Computed values

## SrTiO3 (100) [Pm-3m]/BaTiO3 (100) [P4mm] interface
r²SCAN+rVV10 results
work of separation: 2.97 J/m^2
smallest cross-interface atomic separation: 1.92 Å
interfacial dipole energy: -2.80 eV

## Cs3EuF7 [Cm]
r²SCAN results
energy above hull (E_hull): 5 meV per atom
cohesive energy per atom: 4.03 eV/atom
ρ: 4.30 g/cm³

## TaN (11-20) [P-62m]/LaSe (100) [Fm-3m] interface
r²SCAN+rVV10 results
smallest cross-interface atomic separation: 2.52 Å

## zinc indium sulfide [P2/m]
r²SCAN+rVV10 shifted to the HSE06 gap results
RI at 589 nm (along b): 2.54
n(589 nm) at 22° from c: 2.56
refractive index n at 12° from [100] (λ = 589 nm): 2.58
measured: ZnIn2S4 (R3m): refractive index = 2.5 (single crystal, at 480 nm, interference fringes at 10 micrometre wavelength)

## Pb2NpTeO8 [P21/c]
r²SCAN results
energy offset ΔE to the next same-spin valence band: 0.00 eV
separation of the valence-band edges of the two spin channels: 0.24 eV

## In3Sn3Bi [P-1]
r²SCAN results
indium 5s density of states at the Fermi energy per eV per indium atom: 0.073
indium 5p density of states at the Fermi energy per eV per indium atom: 0.34
tin 5s density of states at the Fermi energy per eV per tin atom: 0.072
tin 5p density of states at the Fermi energy per eV per tin atom: 0.42
bismuth 6s density of states at the Fermi energy per eV per bismuth atom: 0.045
bismuth 6p density of states at the Fermi energy per eV per bismuth atom: 0.51

## TiVSnC [P-3m1]
r²SCAN results
main component Vzz of the EFG tensor at Ti: 2.38 ×10²¹ V/m²
EFG asymmetry parameter η at the Ti site: 0.00
unsigned quadrupole coupling constant (QCC) of Ti: 14.2 MHz
highest nuclear quadrupole resonance frequency of titanium: 3.04 MHz
main component Vzz of the EFG tensor at V: 1.48 ×10²¹ V/m²
EFG asymmetry parameter η at the V site: 0.00

## Ag2CuTaTe4 [P-42m]
HSE results
theoretical smallest direct gap: 2.28 eV
theoretical electronic band gap Eg with SOC included: 1.78 eV
ρ: 6.32 g/cm³
formation energy ΔEcp relative to the most competing phases: -2 meV per atom

## Sr4Zn3F14 [P-62m]
r²SCAN results
ρ: 4.79 g/cm³

## PuTcF7 [P21]
r²SCAN results
energy above hull (E_hull): 0.0 meV per atom
cohesive energy per atom: 4.96 eV/atom
ρ: 5.60 g/cm³
spin-orbit-corrected formation energy per atom: -3.204 eV/atom

## C6H12BNO6 [C2221]
r²SCAN+rVV10 results
energy above hull (E_hull): 119 meV per atom
cohesive energy per atom: 4.70 eV/atom
ρ: 1.51 g/cm³

## tin sesquiselenide [Cc]
r²SCAN+rVV10 results
Pugh's ratio B/G: 2.10
longitudinal sound velocity vL: 2.54 km/s
transverse elastic wave velocity vt: 1.37 km/s
Debye-averaged speed of sound: 1.53 km/s
Debye temperature (ΘD): 144 K
lower limit of lattice thermal conductivity: 0.30 W/mK

## NiAl5 [C2/m]
HSE results
DOS within ~0.2 eV of EF: 0.309 states/eV per atom

## BaZn2O3 [Immm], substitutional Fe on the Zn site (FeZn)
HSE results
transition level ε(2+/1+) measured from the VBM: 0.14 eV
transition level ε(2+/1+) measured down from the CBM: 3.01 eV
transition level ε(1+/0) measured from the VBM: 2.16 eV
transition level ε(1+/0) measured down from the CBM: 0.99 eV

## C17H12N2O [P-1]
r²SCAN+rVV10 shifted to the HSE06 gap results
photon energy hν at the 10 per micron onset of direct absorption: 3.14 eV
α_dir(589 nm): 0.00 per μm
ideal solar cell efficiency η (thickness L = 0.5 μm, direct absorption): 5.2 %

## CuNbO3 [P21/c]
r²SCAN results
energy above hull (E_hull): 73 meV per atom
cohesive energy per atom: 5.87 eV/atom
ρ: 6.14 g/cm³

## ThPuO4 [R-3m]
r²SCAN+U results
energy above hull (E_hull): 12 meV per atom
ρ: 10.73 g/cm³

## K3CuPd2F9 [C2/m]
r²SCAN+U results
ρ: 4.27 g/cm³

## MnSnSb [Fmmm]
r²SCAN results
magnitude of the spin contribution to the manganese magnetic moment in the presence of SOC: 3.77 μ_B

## SrPH [P21/m]
r²SCAN results
theoretical smallest direct gap: 1.18 eV

## Sn2SeTe [Cm], +0.5% strain applied along the [100] axis
r²SCAN+rVV10 results
theoretical lowest direct band-gap energy E_dir: 0.859 eV

## Mg2MnTaO6 [P21/m]
r²SCAN+U results
average electron effective mass: 2.00 m_e

## In (101)–SrO-terminated SrTiO3 (001) interface
r²SCAN+rVV10 with HSE06 band edges results
Schottky barrier Φn: 0.367 eV

## PdGaRhO6 [P42nm]
r²SCAN results
mh* (ab plane): 3.5 m_e
hole effective mass along the c axis: 7.1 m_e